First-principles data

## (NixMg1−x)2GeO4 (x = 0.75) (#227), randomly substituted solid solution
r2SCAN+U results
mixing energy: -4.9 meV/atom
interaction parameter: -0.092 eV per shared site
net spin moment: 0.00 μB/atom
density: 5.62 g/cm³
volume above Vegard's law: -0.1 %

## Ca2 Cu9 La1 (#166)
DFT-r2SCAN results
colour CIELAB (L*): 82
colour CIELAB (a*): 2
colour CIELAB (b*): 7
colour CIELAB (C*): 8

## Br3 Cs8 H1 I4 (#166)
r2SCAN+rVV10 results
electrons per atom (filled shells, Br 4p): 5.8
band centre from the valence band top (filled shells, Br 4p): -2.24 eV

## As1 O5 Sb1 (#19), free holes
HSE06+SOC results
remark: The holes are so heavy that they may hop rather than move in bands, which the calculation assumes
Seebeck coefficient at 900 K (doping 1e+18 per cm³): 807 μV/K
Seebeck coefficient at 900 K (doping 1e+19 per cm³): 608 μV/K
Seebeck coefficient at 900 K (doping 1e+20 per cm³): 409 μV/K
Seebeck coefficient at 900 K (doping 1e+21 per cm³): 206 μV/K

## O4 Pd1 Sb1 (#13)
DFT-HSE06 results
calculated least direct gap: 1.37 eV

## bixbyite-type iron(III) oxide
r2SCAN+U results
volume: 10.4 Å³ per atom
lab value: Fe2O3 (R-3c): volume 10.06 Å³/atom (diffraction)

## F6 Nb1 Zn1 (#149)
r2SCAN+SOC results
density of states within about 0.4 eV of the Fermi level: 0.931 states/eV per atom

## Mn1 N3 Nb2 (#194)
DFT-r2SCAN results
largest atomic moment: 3.32 μB
magnetisation: 0.00 T
size of the spin polarisation at Fermi level: 0.00 %
lead of parallel spins over the best other order: -106 meV per magnetic atom